{"formula": "orthorhombic Au2AgSb (gold silver antimonide)", "sg": "#26", "xc": "r2SCAN", "energy above hull (E_hull) [meV per atom]": 101, "cohesive energy [eV/atom]": 3.03, "density of states at the Fermi level [per eV per atom]": 0.33, "unrenormalized Sommerfeld coefficient γ0 [mJ/(mol K²)]": 3.12, "crystallographic density Dx [g/cm³]": 12.94, "formation energy per atom including spin-orbit coupling [eV/atom]": 0.038}
{"formula": "tetragonal SnSi2 (tin silicide)", "sg": "#119", "xc": "r2SCAN", "frequency of the lowest Γ-point optical mode (negative values denote imaginary frequencies) [1/cm]": 69.81, "average linear thermal expansion coefficient at 300 K [×10⁻⁶ K⁻¹]": 4.143, "average Grüneisen parameter at 300 K": 0.622, "Cp(300 K) [J/(mol K)]": 64.95, "third-law entropy at 298.15 K [J/(mol K)]": 79.50}
{"formula": "cubic GaSb", "xc": "r2SCAN+rVV10", "CV at 50 K [J/(mol K)]": 18.0, "CV at 100 K [J/(mol K)]": 34.0, "CV at 200 K [J/(mol K)]": 44.8, "CV at 298 K [J/(mol K)]": 47.4, "CV at 600 K [J/(mol K)]": 49.2, "CV at 1000 K [J/(mol K)]": 49.6, "lab value": "heat capacity = 48.5 J/(mol K) (298.15 K)"}
{"formula": "rhombohedral Co-Ni-Pd compound Co2Ni3Pd", "sg": "#166", "xc": "r2SCAN", "energy above hull (E_hull) [meV per atom]": 63, "cohesive energy [eV/atom]": 4.54, "density of states at the Fermi level [per eV per atom]": 0.95, "unrenormalized Sommerfeld coefficient γ0 [mJ/(mol K²)]": 13.50, "crystallographic density Dx [g/cm³]": 9.68}
{"formula": "rhombohedral AgGaS2 (silver gallium sulfide)", "sg": "#166", "xc": "r2SCAN, harmonic, at constant volume", "Cv (r2SCAN, harmonic, T = 298 K) [J/(mol K)]": 93.6, "lab value": "AgGaS2 (I-42d): heat capacity = 97.6 J/(mol K) (292 K)"}
{"formula": "cubic Sc-Fe-Ru compound ScFe4Ru", "sg": "#216", "xc": "r2SCAN", "energy above hull (E_hull) [meV per atom]": 88, "cohesive energy [eV/atom]": 4.93, "density of states at the Fermi level [per eV per atom]": 0.22, "unrenormalized Sommerfeld coefficient γ0 [mJ/(mol K²)]": 3.06, "crystallographic density Dx [g/cm³]": 7.50}
{"formula": "monoclinic Mg-Rh-Zn compound Mg2RhZn", "sg": "#6", "xc": "r2SCAN", "energy above hull (E_hull) [meV per atom]": 49, "cohesive energy [eV/atom]": 2.96, "density of states at the Fermi level [per eV per atom]": 0.30, "unrenormalized Sommerfeld coefficient γ0 [mJ/(mol K²)]": 2.88, "crystallographic density Dx [g/cm³]": 5.70}
{"formula": "trigonal Ca-La-Al compound CaLa3Al8", "sg": "#156", "xc": "r2SCAN", "energy above hull (E_hull) [meV per atom]": 25, "cohesive energy [eV/atom]": 4.02, "density of states at the Fermi level [per eV per atom]": 0.55, "unrenormalized Sommerfeld coefficient γ0 [mJ/(mol K²)]": 15.6, "crystallographic density Dx [g/cm³]": 4.19}
{"formula": "tetragonal YFe2B2 (yttrium iron boride)", "sg": "#139", "case": "double counting: fixed, bands: pbesol, kelvin: 600", "xc": "PBEsol+DMFT at 600 K with a fixed double counting", "share of the density of states projected onto magnetic ions at the poorer gap edge in dynamical mean-field theory (0 if there is no gap or a wide band sets it) [%]": 0.00, "electronic heat capacity coefficient by DMFT [mJ/(mol K²)]": 23.5}
{"formula": "tetragonal Sr-Zr-Pd compound SrZrPd2", "sg": "#123", "xc": "PBEsol+DMFT", "Sommerfeld coefficient γ [mJ/(mol K²)]": 6.312}
{"formula": "tetragonal Ta-W-Ir compound TaWIr2", "sg": "#123", "xc": "r2SCAN", "energy above hull (E_hull) [meV per atom]": 67, "cohesive energy [eV/atom]": 8.02, "density of states at the Fermi level [per eV per atom]": 0.63, "unrenormalized Sommerfeld coefficient γ0 [mJ/(mol K²)]": 5.96, "crystallographic density Dx [g/cm³]": 20.29, "formation energy per atom including spin-orbit coupling [eV/atom]": -0.473}
{"formula": "In4PAs2Sb", "sg": "P-4m2", "xc": "r2SCAN", "frequency of the lowest Γ-point optical mode (negative values denote imaginary frequencies) [1/cm]": 41.35, "average linear thermal expansion coefficient at 300 K [×10⁻⁶ K⁻¹]": 5.485, "average Grüneisen parameter at 300 K": 0.692, "Cp(300 K) [J/(mol K)]": 189.60, "third-law entropy at 298.15 K [J/(mol K)]": 304.88}
{"formula": "63.5SiO2·17.6Na2O·18.8ZrO2 glass", "xc": "r2SCAN+rVV10", "remark": "a learned potential made the glass", "S_vib at T = 300 K [k_B per atom]": 2.13, "zero-point vibrational energy [meV per atom]": 86.8}
{"formula": "tetragonal Ca2Ni3RuAs4 (calcium nickel ruthenium arsenide)", "sg": "#115", "xc": "r2SCAN", "energy above hull (E_hull) [meV per atom]": 35, "cohesive energy [eV/atom]": 4.28, "density of states at the Fermi level [per eV per atom]": 0.55, "unrenormalized Sommerfeld coefficient γ0 [mJ/(mol K²)]": 12.9, "crystallographic density Dx [g/cm³]": 6.62}
{"formula": "orthorhombic V-W-Al compound VW2Al", "sg": "#40", "xc": "r2SCAN", "cohesive energy [eV/atom]": 6.21, "density of states at the Fermi level [per eV per atom]": 0.42, "unrenormalized Sommerfeld coefficient γ0 [mJ/(mol K²)]": 3.96, "crystallographic density Dx [g/cm³]": 12.53, "formation energy per atom including spin-orbit coupling [eV/atom]": -0.152}
{"formula": "MoAu4", "sg": "C2/m", "case": "on the lattice of CrAu4", "xc": "PBEsol+DMFT", "Sommerfeld coefficient γ [mJ/(mol K²)]": 33.695}
{"formula": "orthorhombic BaSnO3 (barium tin oxide)", "sg": "#63", "xc": "PET-OMAD-S (machine-learned potential)", "frequency of the lowest Γ-point optical mode (negative values denote imaginary frequencies) [1/cm]": 74.00, "average linear thermal expansion coefficient at 300 K [×10⁻⁶ K⁻¹]": 9.548, "average Grüneisen parameter at 300 K": 1.472, "Cp(300 K) [J/(mol K)]": 105.60, "third-law entropy at 298.15 K [J/(mol K)]": 118.45, "lab value": "BaSnO3 (phase not stated): linear thermal expansion coefficient = 9.3 10⁻⁶/K (mean coefficient, undoped, dilatometry)"}
{"formula": "L21 NdAg2In", "xc": "r2SCAN", "equilibrium volume at 300 K [Å³/atom]": 22.61, "theoretical density at a temperature of 300 K [g/cm³]": 8.72, "static bulk modulus [GPa]": 78, "incompressibility at 0 K [GPa]": 77, "incompressibility at 300 K [GPa]": 73, "isobaric heat capacity at 300 K [J/(mol K)]": 102.8, "lab value": "volume = 21.84 Å³/atom (diffraction)"}
{"formula": "B8 MgTe", "xc": "r2SCAN+rVV10, harmonic", "ratio of the frequencies just above and just below the lowest phonon gap in r2SCAN (1 for a gapless spectrum)": 1.14, "zero-point energy EZP from r2SCAN phonons [meV per atom]": 26.1, "r2SCAN vibrational entropy at 298 K [J/(mol K)]": 75.8, "lab value": "MgTe (hexagonal, P63mc): standard entropy = 74.5 J/(mol K) (298 K)"}
{"formula": "monoclinic Si(NH2)2F2", "sg": "#12", "xc": "a learned potential, harmonic, at constant volume, without any electrons' part, on a structure that the potential relaxed and DFT didn't", "harmonic heat capacity at 298 K by a learned potential [J/(mol K)]": 98.1}
{"formula": "orthorhombic Cr2SiO4", "sg": "#70", "xc": "r2SCAN+U", "vibrational entropy at 50 K [J/(mol K)]": 5.6, "vibrational entropy at 100 K [J/(mol K)]": 25.9, "vibrational entropy at 200 K [J/(mol K)]": 74.9, "vibrational entropy at 298 K [J/(mol K)]": 118.3, "vibrational entropy at 600 K [J/(mol K)]": 217.0, "vibrational entropy at 1000 K [J/(mol K)]": 300.3}
{"formula": "Hf4CN3", "sg": "R-3m", "xc": "r2SCAN", "CV at 50 K [J/(mol K)]": 32.8, "CV at 100 K [J/(mol K)]": 76.0, "CV at 200 K [J/(mol K)]": 127.2, "CV at 298 K [J/(mol K)]": 156.8, "CV at 600 K [J/(mol K)]": 186.4, "CV at 1000 K [J/(mol K)]": 194.4}
{"formula": "rhombohedral Al-Mo-Co compound AlMoCo10", "sg": "#148", "xc": "PBEsol+DMFT", "Sommerfeld coefficient γ [mJ/(mol K²)]": 107.59}
{"formula": "Ni2Rh5Pt2", "sg": "C2/m", "xc": "r2SCAN", "energy above hull (E_hull) [meV per atom]": 41, "cohesive energy [eV/atom]": 5.34, "density of states at the Fermi level [per eV per atom]": 1.06, "unrenormalized Sommerfeld coefficient γ0 [mJ/(mol K²)]": 22.50, "crystallographic density Dx [g/cm³]": 13.88, "formation energy per atom including spin-orbit coupling [eV/atom]": -0.018}